Computed values

When GaAl2P2As in I-4m2 is calculated with GGA-PBE, the calculated minimum direct band gap is 1.681 eV.
We ran GGA-PBEsol on the (010) TaNbO5 surface in Cm, no. 8 (t_film = 5.8 Å) and found that its calculated minimum direct band gap is 2.567 eV.
We ran HSE06@PBE on rock-salt rubidium iodide in Fm-3m, no. 225 and found that its calculated minimum direct band gap is 4.835 eV. In the lab, it shows a band gap of 6.1 eV (rocksalt).
We ran GW (G0W0 from LDA) on Li3Sb in Fm-3m (+1.8% shear strain between [001] and [110]) and found that its calculated minimum direct band gap is 3.085 eV. Experiment gives Li3Sb (Fm-3m) a smallest direct gap of 3.1 eV (film, optical).
We ran GW (G0W0 from PBE) on cubic zinc selenide (at 0.5 GPa) and found that its calculated minimum direct band gap is 2.423 eV. Measurements on ZnSe (zincblende, F-43m) at ambient pressure find a band gap of 2.67 eV.
We ran DFT-LDA on In2AlPAs2 in I-4m2, no. 119 and found that its calculated minimum direct band gap is 0.600 eV.
When Zn2STe in P-4m2, no. 115 (+3.6% equibiaxial strain in (001)) is calculated with HSE06@PBE, the calculated minimum direct band gap is 1.893 eV.
We ran r2SCAN meta-GGA on AlBN2 in P-4m2, no. 115 (+3% shear, axes [001] and [100]) and found that its calculated minimum direct band gap is 3.675 eV.
We ran GGA-PBEsol on MgBe2N2 in P-3m1, no. 164 (+0.5% uniaxial strain parallel to [0001]) and found that its calculated minimum direct band gap is 4.864 eV.
When indium sulfide in Cc, no. 9 is calculated with HSE06@PBE, the calculated minimum direct band gap is 2.520 eV. As measured, In2S3 (β, I41/amd) has a smallest direct gap of 2.03 eV (300 K, optical).
When B3 aluminum antimonide is calculated with PBE0, the calculated minimum direct band gap is 3.085 eV. As measured, it has a smallest direct gap of 2.2 eV.
We ran GW (G0W0 from PBE) on BN in F-43m and found that its calculated minimum direct band gap is 11.04 eV. When BN (hexagonal (h-BN), P63/mmc) is measured, the smallest direct gap is 6.4 eV (film, 300 K, photocurrent spectroscopy).
We ran GW (G0W0 from PBE) on GaBNP in P3m1, no. 156 and found that its calculated minimum direct band gap is 1.519 eV.
We ran LAK on Ba3Ti2SnO9 in Cmm2, no. 35 and found that its calculated minimum direct band gap is 3.023 eV.
When CuAu-ordered Ga2PAs in P-4m2, no. 115 (+1.5% equibiaxial strain in (001)) is calculated with PBE0@PBE, the calculated minimum direct band gap is 2.346 eV. As measured, GaP0.5As0.5 (alloy, F-43m) has a smallest direct gap of 2.04 eV (polycrystal, 1e+17 carriers per cm³, 300 K, electroreflectance).
When TaSbO5 in Pm, no. 6 (-1.5% equibiaxial strain in (001)) is calculated with HSE06@PBE, the calculated minimum direct band gap is 4.182 eV.